Computed values

Q: What does r2SCAN meta-GGA give for PtMnSb (F-43m)?
A: The manganese site moment is 4.12 Bohr magnetons, the platinum site moment is 0.09 Bohr magnetons and the antimony site moment is -0.08 Bohr magnetons.
When PtMnSb (F-43m) is measured, the ordered moment is 4.02 μB (for Mn, XMCD sum rules).